Au6GaBi (space group P4/mmm) by r2SCAN => mean Bader basin volume (Au) 20.9 Å³, mean Bader basin volume (Ga) 12.2 Å³, mean Bader basin volume (Bi) 24.5 Å³
amorphous SiCaOxNy (Si:Ca = 56:44, O:N = 69:31) by r²SCAN+rVV10 (remark: a learned potential made the glass; this method failed its lab check; its conductivities tend to be low) => Allen-Feldman thermal conductivity (100 K) 0.468 W/(m K), Allen-Feldman thermal conductivity (150 K) 0.648 W/(m K), Allen-Feldman thermal conductivity (200 K) 0.767 W/(m K), Allen-Feldman thermal conductivity (250 K) 0.849 W/(m K), Allen-Feldman thermal conductivity (400 K) 0.986 W/(m K), Allen-Feldman thermal conductivity (500 K) 1.03 W/(m K)
orthorhombic Mg₃Rh₂Au (space group Cmmm) by r2SCAN => states at the Fermi level per eV per atom of its element (Rh 4d) 0.29, states at the Fermi level per eV per atom of its element (Au 5d) 0.028
hexagonal NbTe₂ (space group P6₃/mmc) by r²SCAN+rVV10 => theoretical band gap with spin-orbit coupling 0.00 eV [measured: NbTe2 (C2/m): band gap 0 eV (a metal, no gap)]
tetragonal InAlP₂ (space group P4̄m2), Cr_In, at the chemical potential limit most favorable to the defect by r²SCAN with HSE06 band edges => formation energy with Fermi level at valence band top (charge +1) 0.98 eV, formation energy with Fermi level at valence band top (charge 0) 1.49 eV, formation energy with Fermi level at valence band top (charge -1) 2.76 eV, formation energy with Fermi level at valence band top (charge -2) 4.87 eV
cubic PbSe(110) on a monoclinic ZrS₃(001) substrate by r²SCAN+rVV10 => work of separation 0.300 J/m², shortest distance across 3.35 Å, interface dipole -0.0990 eV
rhombohedral GaAl₃O₆(101̄1) surface (space group R3̄), top layer GaO, then O by r2SCAN => filled surface states above valence top 0.58 eV, empty surface states below conduction bottom 1.55 eV, tensile surface stress averaged over directions 0.3 N/m
YGa6Al (space group P4/mmm) by r2SCAN => resistivity times mean free path along worst axis 12.0 ×10⁻¹⁶ Ω m²